- sulvanite-type copper vanadium selenide (110)/rhombohedral barium titanate (11-20) interface: r2SCAN+rVV10 shortest distance across 1.91 Å
- Cu7 Pt2 in P-31m, No. 162: SevenNet-l3i5 (machine-learned potential) lowest optical phonon at the zone centre (negative if imaginary) 75.43 cm⁻¹
- Cu3 La1 S3 in P-31m, No. 162: HSE06 computed band gap 2.04 eV
- Al7 Ru5 Zr6 in P63/mcm, No. 193: r2SCAN plasma frequency 1.59 eV, rms Fermi velocity 1.54 ×10⁵ m/s, resistivity times mean free path 33.9 ×10⁻¹⁶ Ω m², lowest plasma frequency 1.50 eV, highest plasma frequency 1.74 eV, resistivity times mean free path along best axis 27.8 ×10⁻¹⁶ Ω m²
- Mo1 O6 Ti1 V2 in R3, No. 146: PBEsol (remark: without LO-TO splitting) top optical phonon 625 cm-1
- Hf1 Se1 in I41md, No. 109: r2SCAN volume 19.4 Å³/atom
- F6 Mn1 Mo1 Tl1 in P-31c, No. 163: r2SCAN+U magnetisation 0.57 T
- Cd3 Li1 O4 Rb1 in Cm, No. 8: r2SCAN volume 15.5 Å³/atom
- Cu4 In2 Sc1 Ti1(100) surface in P4/mmm, No. 123, terminated by ScCu2In over TiCu2In and, on the other side, terminated by TiCu2In over ScCu2In: r2SCAN mean surface energy 1.52 J/m², mean tensile surface stress averaged over directions 2.3 N/m
- α-SrSiO3 in C2/c, No. 15: r2SCAN+rVV10 lattice constant a 12.280 Å, lattice constant b 7.114 Å, lattice constant c 10.868 Å, cell angle β 111.55 degrees; vs measured: a = 12.305, b = 7.129, c = 10.861 Å (single crystal, single-crystal diffraction, on the paper's own axes)
- Cr1 S2 Tl1 in R3m, No. 160: r2SCAN + SOC spin magnetisation 0.42 T; vs measured: Cr1 S2 Tl1 (phase not stated): saturation moment per atom 0.497 μB (powder, 3 K)
- Mn2 O9 Sr3 Tc1 in P-3m1, No. 164: r2SCAN+U energy of formation -2.53 eV/atom
- SrAc2S2H4 in I4/mmm: PBEsol volume 18.4 Å³/atom
- Cd5 O1 Se4 in I-4m2, No. 119: r2SCAN computed band gap 0.79 eV
- Eu10MgCd in I4/mmm: MACE-MPA-0 (machine-learned potential) energy of formation -0.08 eV/atom
- K3Np2PuS6 in C2/m: r2SCAN+rVV10 shifted to the HSE06 gap refractive index at long wavelengths 2.50, electronic permittivity 6.23, refractive index at 589 nm 2.24, birefringence at long wavelengths 0.548, birefringence at 589 nm 0.067, onset of direct absorption at 1 per μm 1.64 eV
- Fe1 N6 Ti5(010) surface in C2/m, No. 12, 13.4 Å thick film: r2SCAN (remark: not the ground state) mean distance to the nearest neighbour 2.050 Å, distance between the film's outermost nuclei 12.00 Å, shortest distance between two atoms 1.981 Å
- C1 La4 N2 O1 in I4/mmm, No. 139: PBEsol energy of formation -1.38 eV/atom
- Ba1 F6 Pb1 in R-3, No. 148, fluorine self-interstitial: r2SCAN with HSE06 band edges zero phonon line (electron capture at charge 0) 2.82 eV, relaxation energy (electron capture at charge 0) 2.37 eV
- Nb3Te2 in I4/mmm: r2SCAN+D4 exfoliation energy 22.42 meV/Å²
- La6Co13Bi in I4/mcm: r2SCAN net moment 1.01 μB/atom
- Ga3 Ni1 Sr1 in I4mm, No. 107: PET-OMat-S (machine-learned potential) shear modulus (Hill average) 27.32 GPa, Young's modulus (Hill average) 71.38 GPa, elastic constant C11 100.3 GPa, elastic constant C12 27.71 GPa, elastic constant C13 51.40 GPa, elastic constant C33 93.71 GPa
- BaYSe2F in P4/mmm: r2SCAN lowest optical phonon at the zone centre (negative if imaginary) 47.05 cm⁻¹, mean lattice thermal conductivity at 300 K 2.021 W/(m K), lattice thermal conductivity across the c axis at 300 K 1.853 W/(m K), lattice thermal conductivity along the c axis at 300 K 2.357 W/(m K), mean lattice thermal conductivity at 300 K with a single isotope of each element 2.036 W/(m K)
- MoGeO2 in R-3m, -3% uniaxial strain along [11-20]: SevenNet-0 (machine-learned potential) (remark: without LO-TO splitting) top optical phonon 599 cm-1
- Mg31 Ni1 O32 in Pm-3m, No. 221: HSE06 electronic permittivity 3.03, refractive index 1.74, birefringence 0.000, reflectance below the gap 0.073, electronic polarisability 57.2 Å³ per formula unit
- F3 K3 O3 Te1 in R3, No. 146: r2SCAN shear modulus 17.0 GPa, Young's modulus 44.3 GPa, Poisson ratio 0.30, density 3.40 g/cm³, hydrostatic bulk modulus 35.3 GPa, universal anisotropy index 0.58
- InGaSnF6 in P3m1, electrons: HSE06 + SOC Seebeck coefficient at 300 K (doping 1e+18 per cm³) -449 μV/K, Seebeck coefficient at 300 K (doping 1e+19 per cm³) -256 μV/K, Seebeck coefficient at 300 K (doping 1e+20 per cm³) -107 μV/K, Seebeck coefficient at 300 K (doping 1e+21 per cm³) -41 μV/K
- Ni9InSn2 in P-6m2: r2SCAN (remark: doubtful: it includes the strain energy of another functional's geometry) energy of formation 0.37 eV/atom
- Al1 Cu1 Sr2 in Amm2, No. 38: r2SCAN permittivity at 633 nm (ε1) -6.4, permittivity at 633 nm (ε2) 7.2
- Li2Ga7 in Cm: HSE06 computed band gap 0.32 eV
- Pd7SbAs2 in I4/mmm: r2SCAN permittivity at 633 nm (ε1) -6.3, permittivity at 633 nm (ε2) 15
- B2 Be2 Ca1 F1 K1 O6 in P-31c, No. 163, hole carriers: r2SCAN + SOC Seebeck coefficient at 900 K (doping 1e+18 per cm³) 838 μV/K, Seebeck coefficient at 900 K (doping 1e+19 per cm³) 640 μV/K, Seebeck coefficient at 900 K (doping 1e+20 per cm³) 441 μV/K, Seebeck coefficient at 900 K (doping 1e+21 per cm³) 242 μV/K